Simulation summary

Formula & Space group & Case & Method & Remark & Result & measured \\
\hline
Sc2Zn16In & R3m, rhombohedral & - & r²SCAN & - & field gradient Vzz (In) -9.48 ×10²¹ V/m²; field gradient's asymmetry (In) 0.00; quadrupole coupling size (In) 177 MHz; highest NQR line (In) 29.5 MHz & - \\
C8H8N2O2S4Zn & P-1 & - & r²SCAN+rVV10 & - & electrons per atom (filled shells, C 2p) 2.7; band centre from the valence band top (filled shells, C 2p) -5.35 eV; electrons per atom (filled shells, O 2p) 4.7; band centre from the valence band top (filled shells, O 2p) -3.77 eV; electrons per atom (filled shells, S 3p) 4.1; band centre from the valence band top (filled shells, S 3p) -3.34 eV & - \\
CaI2 bilayer & - & - & r²SCAN+rVV10 & this method failed a lab check: normal stiffness & normal stiffness 27.9 GPa/nm & - \\
CsKGe2As2 & P3m1 & - & HSE & doubtful: it includes the strain energy of another functional's geometry & formation energy -0.31 eV/atom & - \\
Y3SbO7 & Cmcm & neutral Y vacancy, site 8g at 0.23 0.27 0.25, Y-rich & r²SCAN & - & formation energy 13.24 eV & - \\
beta-gallium selenide & P63/mmc, hexagonal & - & GW (G0W0 from r²SCAN) & - & calculated band gap 2.11 eV & band gap 2.0 eV \\
YCu2Al2 & I4/mmm, tetragonal & - & r²SCAN & - & colour CIELAB (L*) 75; colour CIELAB (a*) 2; colour CIELAB (b*) -1; colour CIELAB (C*) 2 & - \\
RhS2O6F2 & P-1 & - & r²SCAN+rVV10 and HSE06 & - & highest polar longitudinal frequency 1351 cm-1 & - \\
NiPtZn2 & Pmmn & - & r²SCAN & - & mean Bader charge (Ni) 0.01 e; mean Bader charge (Pt) -0.99 e; mean Bader charge (Zn) 0.49 e & - \\
Ir3InB2 & Pmma, orthorhombic & - & r²SCAN & - & interband ε2 (0.5 eV) 43; interband ε2 (0.75 eV) 36; interband ε2 (1 eV) 27; interband ε2 (1.25 eV) 18; interband ε2 (1.5 eV) 16; interband ε2 (2 eV) 12 & - \\
MgRh2Ga3 & Cmmm, orthorhombic & - & r²SCAN & - & interband ε2 (0.5 eV) 51; interband ε2 (0.75 eV) 19; interband ε2 (1 eV) 12; interband ε2 (1.25 eV) 8.6; interband ε2 (1.5 eV) 8.9; interband ε2 (2 eV) 6.3 & - \\
ordered Cs0.6Li0.4I & Pnma, orthorhombic & - & r²SCAN & - & shear modulus 5 GPa; Young's modulus 12 GPa & - \\
I41/amd TiO2(112) on Fm-3m CaO(100) & - & - & r²SCAN+rVV10 with HSE06 band edges & - & valence offset (film less substrate) -2.63 eV; conduction offset (film less substrate) -4.35 eV & - \\
Ca5AsN5 & Pbcm, orthorhombic & - & r²SCAN & - & volume 15.3 Å³/atom & - \\
Ce2YNi2Si2 & R-3m & - & r²SCAN & - & states at the Fermi level 0.72 per eV per atom & - \\
SrCa3Pt & Pm-3m, cubic & - & PET-OMAD-S (machine-learned potential) & - & formation energy -0.42 eV/atom & - \\
Bi2Te2O5(TeO3)2 & P21/c & interstitial Bi, in the growth that favours it most & r²SCAN with HSE06 band edges & further charges may be stable & formation energy with Fermi level at valence band top (charge +5) -4.30 eV; formation energy with Fermi level at valence band top (charge +4) -3.45 eV; formation energy with Fermi level at valence band top (charge +3) -2.50 eV; formation energy with Fermi level at valence band top (charge +2) 0.20 eV; formation energy with Fermi level at valence band top (charge 0) 4.30 eV & - \\
La3Ga3Si2 & Cmcm, orthorhombic & - & r²SCAN & - & states at the Fermi level per eV per atom of its element (La 5d) 0.91; states at the Fermi level per eV per atom of its element (La 4f) 0.099; states at the Fermi level per eV per atom of its element (Ga 4s) 0.031; states at the Fermi level per eV per atom of its element (Ga 4p) 0.28; states at the Fermi level per eV per atom of its element (Si 3p) 0.19 & - \\
SrMgZn2 & P63/mmc, hexagonal & - & r²SCAN & - & colour CIELAB (L*) 79; colour CIELAB (a*) 8; colour CIELAB (b*) 1; colour CIELAB (C*) 8 & - \\
Zr4TiGa3 & Pmm2 & - & r²SCAN & - & interband ε2 (3 eV) 12; interband ε2 (5 eV) 8.3 & - \\
β-platinum dioxide & - & temperature: 600 K & r²SCAN & - & lattice thermal conductivity within one 100 nm grain (a) 23 W/(m K); lattice thermal conductivity within one 100 nm grain (b) 21 W/(m K); lattice thermal conductivity within one 100 nm grain (c) 45 W/(m K) & - \\
Ta2Sb2S7 & Imm2, orthorhombic & temperature: 300 K & r²SCAN+rVV10 & - & frequency below which heat is carried in 100 nm grains (50%) 53 cm-1; frequency below which heat is carried in 100 nm grains (90%) 113 cm-1 & - \\
AsSe2 & C2, monoclinic & - & r²SCAN and r²SCAN+rVV10 & signs depend on the cell's orientation & electrons' part of the Pockels coefficient (r22) 7.91 pm/V; electrons' part of the Pockels coefficient (r12) -1.09 pm/V; electrons' part of the Pockels coefficient (r32) 0.44 pm/V; electrons' part of the Pockels coefficient (r43) 0.28 pm/V; electrons' part of the Pockels coefficient (r52) 0.42 pm/V; electrons' part of the Pockels coefficient (r41) 0.48 pm/V & - \\
Rb2CuVS4 & Fddd, orthorhombic & temperature: 300 K & r²SCAN+rVV10 & - & lattice thermal conductivity (a) 2.3 W/(m K); lattice thermal conductivity (b) 0.85 W/(m K); lattice thermal conductivity (c) 0.53 W/(m K) & - \\
La2CuAl3 & P63/mmc & neutral Cu vacancy, 36-atom cell & r²SCAN & - & density of states within about 0.4 eV of the Fermi level 0.533 states/eV per atom & - \\
ordered Sr0.75Ca0.25S & Cmmm, orthorhombic & - & AM05 & - & calculated band gap 2.33 eV & - \\
CdGeN2 & Pna21 & Sb on Ge's site, in equilibrium with the phases into which the crystal would decompose & r²SCAN with HSE06 band edges & further charges may be stable & formation energy with Fermi level at valence band top (charge +1) -0.11 eV; formation energy with Fermi level at valence band top (charge 0) 2.14 eV & - \\
AgAlSnSe4 & I-4, tetragonal & - & r²SCAN+rVV10 and r²SCAN & - & largest longitudinal e 0.23 C/m²; largest longitudinal d 5.4 pC/N; largest shear d 11.8 pC/N; size of hydrostatic d 0.0 pC/N; largest longitudinal g 60.9 mV m/N; largest thickness coupling k2 0.9 % & - \\
SrCr4Se8 & R-3m, rhombohedral & - & r²SCAN+rVV10 & - & rms displacement at 298 K (Sr, c) 0.101 Å; rms displacement at 298 K (Sr, perpendicular to c) 0.140 Å; rms displacement at 298 K (Cr, c) 0.122 Å; rms displacement at 298 K (Cr, perpendicular to c) 0.100 Å; rms displacement at 298 K (Se, c) 0.119 Å; rms displacement at 298 K (Se, perpendicular to c) 0.101 Å & - \\
Rb2NiHCl6 & C2/m, monoclinic & - & r²SCAN+U+rVV10 shifted to the HSE06 gap & - & calculated onset above band gap 0.05 eV; onset of direct absorption at 10 per μm 2.31 eV; direct absorption at 589 nm 1.4 per μm; efficiency of an ideal solar cell 0.5 μm thick by direct absorption 20.4 % & - \\
amorphous cobalt-yttrium (77 at.% Co and 23 at.% Y) & - & - & r²SCAN & a learned potential made the glass & harmonic heat capacity (100 K) 0.244 J/(g K); harmonic heat capacity (150 K) 0.305 J/(g K); harmonic heat capacity (200 K) 0.334 J/(g K); harmonic heat capacity (250 K) 0.349 J/(g K); harmonic heat capacity (300 K) 0.357 J/(g K); harmonic heat capacity (400 K) 0.367 J/(g K) & - \\
Ag9AlS6 & P1, triclinic & - & r²SCAN & - & gap slope with pressure 3.2 meV/GPa; calculated gap slope with log volume -0.20 eV; calculated least direct gap slope with log volume -0.10 eV; hydrostatic bulk modulus 63.1 GPa & - \\